{"formula": "CsCaF3 (perovskite, Pm-3m, 5 atoms per cell, cubic or pseudocubic perovskite cell)", "source": "experimental", "unit cell volume [Å³]": 92.47}
{"formula": "YbPO4 (I41/amd, 24 atoms per cell, diffraction)", "source": "experimental", "unit cell volume [Å³]": 276.5}
{"formula": "C2H2N3SF5 (P21/c, 52 atoms per cell, 90 K, diffraction)", "source": "experimental", "unit cell volume [Å³]": 593.6}
{"formula": "AlTlSe2 (I4/mcm, 16 atoms per cell)", "source": "experimental", "unit cell volume [Å³]": 418.2}
{"formula": "InMnO3 (hexagonal manganite, P63cm, 30 atoms per cell, 300 K, neutron powder diffraction)", "source": "experimental", "unit cell volume [Å³]": 344.3}
{"formula": "BaCeN2 (P63/mmc, Z = 2, X-ray and neutron powder diffraction)", "source": "experimental", "unit cell volume [Å³]": 146.1}
{"formula": "MgGd (CsCl type, Pm-3m, Z = 1)", "source": "experimental", "unit cell volume [Å³]": 55.74}
{"formula": "TaNi2 (Cr2Al type, I4/mmm, Z = 2, X-ray powder diffraction)", "source": "experimental", "unit cell volume [Å³]": 79.39}
{"formula": "TaIr (Pmma, Z = 6, diffraction)", "source": "experimental", "unit cell volume [Å³]": 185.7}
{"formula": "YbHCl (PbFCl type (matlockite), P4/nmm, Z = 2, single crystal, single-crystal X-ray diffraction)", "source": "experimental", "unit cell volume [Å³]": 101.2}
{"formula": "Li3Hg (BiF3 type, Fm-3m, 16 atoms per cell)", "source": "experimental", "unit cell volume [Å³]": 287.1}
{"formula": "Fe2MgO4 (spinel, Fd-3m, 56 atoms per cell)", "source": "experimental", "unit cell volume [Å³]": 589.1}
{"formula": "CsTmZnSe3 (Cmcm, Z = 4, 153 K, diffraction)", "source": "experimental", "unit cell volume [Å³]": 702.6}
{"formula": "CH4ON4 (P-1, Z = 6, 296 K, diffraction)", "source": "experimental", "unit cell volume [Å³]": 552}
{"formula": "TlSbTe2 (CsCl2I type, R-3m, hexagonal axes, Z = 3)", "source": "experimental", "unit cell volume [Å³]": 395.1}
{"formula": "LiAlO2 (γ, P41212, Z = 4)", "source": "experimental", "unit cell volume [Å³]": 167.5}